Simulation summary

[r2SCAN+rVV10] C6H7CdI2NO (space group P-1): volume = 14.8 Å³/atom; vs observed: volume 15.22 Å³/atom (293 K, diffraction)
[DFT-r2SCAN] Sr3SiO5 (space group P4/ncc), at 600 K: median free path (heat carriers) = 1.9 nm, median speed (heat carriers) = 2.3 km/s, median lifetime (heat carriers) = 1.0 ps
[PET-MAD-S 1.6 (machine-learned potential)] Ga2InBAs4 (space group No. 160), under biaxial strain of -0.8% in the (0001) plane: lowest optical phonon at the zone centre (negative if imaginary) = 43.22 cm⁻¹
[r2SCAN+U] Ni2GaO5B ludwigite: mean on site force constant (Ni) = 219 N/m, mean on site force constant (Ga) = 272 N/m, mean on site force constant (B) = 609 N/m, mean on site force constant (O) = 295 N/m
[DFT-r2SCAN] SrZnAsO (space group P-3m1): electrons per atom (filled shells, Zn 3d) = 10, band centre from the valence band top (filled shells, Zn 3d) = -7.47 eV, electrons per atom (filled shells, As 4s) = 1.7, band centre from the valence band top (filled shells, As 4s) = -11.49 eV, electrons per atom (filled shells, As 4p) = 4.2, band centre from the valence band top (filled shells, As 4p) = -3.30 eV
[DFT-r2SCAN] RbRhS2 (space group R-3m): energy of formation = -0.90 eV/atom
[DFT-r2SCAN] Cd8V16C11 (space group No. 166): volume = 12.3 Å³/atom
[r2SCAN+rVV10 with HSE06 band edges] InMgCuTe3 (space group No. 8), vacancy on the copper sublattice (VCu), in the growth limit that most favours this defect (remark: further charges may be stable): formation energy with Fermi level in mid gap = 0.07 eV
[r2SCAN+U] Ti4MnNiZnMgO12 (space group No. 1): elastic constant (C11) = 338 GPa, elastic constant (C12) = 120 GPa, elastic constant (C13) = 148 GPa, elastic constant (C22) = 263 GPa, elastic constant (C23) = 112 GPa, elastic constant (C33) = 337 GPa
[DFT-PBEsol] MgCd2ZnS4 (space group P-42m): static permittivity = 8.7
[r2SCAN+D3(BJ)] VHfS4 (space group No. 164), gallium dopant on a vanadium site (Ga_V), on 1 of 6 sublattice sites: substitution energy = 1.72 eV
[DFT-r2SCAN] Ir5RuNb2 (space group No. 55): colour CIELAB (L*) = 83, colour CIELAB (a*) = 0.00, colour CIELAB (b*) = -3, colour CIELAB (C*) = 3
[DFT-r2SCAN] Ga3Al2P3Se3 (space group No. 6): hole mass (harmonic mean over directions) = 0.737 m_e, highest zone-centre vibration of the computed cell = 446.2 cm⁻¹, energy of mixing from Ga5P3Se3 and Al5P3Se3 in the Pmm2 structure = -3.558 meV/atom
[PET-MAD-S 1.6 (machine-learned potential)] Al3AgCd4 (space group No. 123): volume = 19.0 Å³/atom
[r2SCAN+U] NiCa2SbO6 (space group No. 11): nearest neighbours (Sb–O) = 1.95 Å, nearest neighbours (Ni–O) = 1.97 Å, nearest neighbours (Ca–O) = 2.30 Å
[DD-RSH-CAM] LaInS3 (space group Pnma), In on S's site, site 4c at 0.35 0.25 0.51 (remark: further charges may be stable): transition level above valence band (+3/+2) = 1.21 eV, transition level below conduction band (+3/+2) = 0.75 eV, transition level above valence band (+2/0) = 1.61 eV, transition level below conduction band (+2/0) = 0.35 eV, transition level above valence band (0/-1) = 1.62 eV, transition level below conduction band (0/-1) = 0.34 eV
[DFT-r2SCAN] CaTiSbP3O12 (space group No. 161): quadrupole coupling size (Ti) = 4.52 MHz, highest NQR line (Ti) = 0.969 MHz, field gradient Vzz (Sb) = -40.1 ×10²¹ V/m², field gradient's asymmetry (Sb) = 0.00, quadrupole coupling size (Sb) = 527 MHz, highest NQR line (Sb) = 158 MHz
[DFT-PBEsol] Rb2TeO2F4 (space group No. 87) (remark: doubtful): hole mass (harmonic mean over directions) = 5.141 m_e
[DFT-HSE06] MnV3Hf2 (space group No. 166): lowest optical phonon at the zone centre (negative if imaginary) = 149.0 cm⁻¹
[r2SCAN+DMFT at 600 K with a fixed double counting] Ir5FeSc2B2 (space group No. 127): magnetic ions' share of the states at the poorer edge of the gap by DMFT, taken as 0 if there is no gap or a wide band sets it = 0.00 %, mean lasting moment of the Fe atoms by DMFT = 2.60 μB
[DFT-PBEsol] Ir5FeLa4 (space group No. 12): energy of formation = -0.53 eV/atom
[DFT-HSE06] Ag3Mg4Ge(11-20) (space group No. 166), 7.0 Å thick layer: calculated band gap = 0.00 eV
[r2SCAN+U] CsSrCrF6 (space group Imma): mean Bader basin volume (Cs) = 36.3 Å³, mean Bader basin volume (Sr) = 17.0 Å³, mean Bader basin volume (Cr) = 7.5 Å³, mean Bader basin volume (F) = 15.9 Å³
[DFT-r2SCAN] NiCaLi2S3 (space group No. 160): shear modulus = 38 GPa, Young's modulus = 95 GPa